DFT results

Crystal, Symmetry, Case, lab value, Method, Bulk modulus K [GPa]
Ta2Cr2C3, C2/m, -, -, r²SCAN, 221
Th-Ni-Al compound ThNiAl, P-62m, -, -, r²SCAN, 109
ordered In0.2Ga0.8P0.2Sb0.8, I-4, -, -, MACE-MPA-0 (machine-learned potential), 49
AgCuCdSiSe4, I-4, -, -, r²SCAN, 61
trigonal magnesium arsenide, -, -, -, r2SCAN+rVV10, 60
LaCo2GeP, I4mm, -, -, r²SCAN, 112
La-Zn-Al compound La3Zn2Al7, R-3m, -, -, r²SCAN, 76
barium silver tin antimonide BaAg2SnSb2, P-3m1, -, -, r2SCAN+rVV10, 49
ordered MgSe0.5S0.5, I-42d, -, -, r²SCAN, 55
NbAs, P-6m2, -, "NbAs (tetragonal, I41md): bulk modulus 180 GPa (high-pressure XRD)", r²SCAN, 169
calcium yttrium copper germanide CaYCu2Ge2, P-3m1, -, -, HSEsol, 74
GaAl2BAs4, P3m1, -, -, optB88-vdW, 71
RbSF5, Pnma, -, -, r²SCAN, 16
Sb8S9, R-3m, -, -, r2SCAN+rVV10, 33
Fe-Co-Pd-Cu compound FeCo4Pd6Cu, Pmm2, -, -, MACE-MPA-0 (machine-learned potential), 173
zinc aluminum chloride ZnAlCl4, P-1, -, -, HSE06+D3(BJ), 10
Ir-Mn-Al compound Ir2MnAl, P4/mmm, -, -, r²SCAN, 231
Fe5Si3, P4/mmm, -, Fe5Si3 (P63/mcm): bulk modulus 172 GPa (Synchrotron XRD to 96 GPa), r²SCAN, 173
silver aluminum gallium oxide Ag3Al2GaO6, C2/m, -, -, MACE-MPA-0 (machine-learned potential), 150
barium lanthanum selenide Ba2La2Se5, Cmce, -, -, r2SCAN+rVV10, 52
ordered MgZr0.5Ti0.5O3, R3, 1 + 1 superlattice, -, SevenNet-l3i5 (machine-learned potential), 155
NaAlP2S6, Fdd2, -, -, r²SCAN, 23
Zn2SnSiN4, Pc, -, -, r²SCAN, 178
Nb4BSe5, C2/m, -, -, r²SCAN, 74
Tm-Mn-Ga-Sn compound TmMn6Ga2Sn4, P6/mmm, -, -, r²SCAN, 68
Pd-Ag-Zn compound PdAgZn2, P4/mmm, -, -, r²SCAN, 127
Pb5Sn2Se7, Immm, Immm order with 43% unlike pairs, -, GFN1-xTB (tight binding), 96
scandium bismuth antimonide Sc4BiSb3, I4/mmm, -, -, r2SCAN+rVV10, 71
C6H7K2NO9S, P-1, -, -, r2SCAN+rVV10, 23
Nb-Ni compound NbNi5, Cmmm, -, -, r²SCAN, 226
Li-Pt-In compound LiPtIn2, Fm-3m, -, -, r²SCAN, 101
tungsten molybdenum boride W2MoB3, Cmcm, -, -, r2SCAN+D4, 355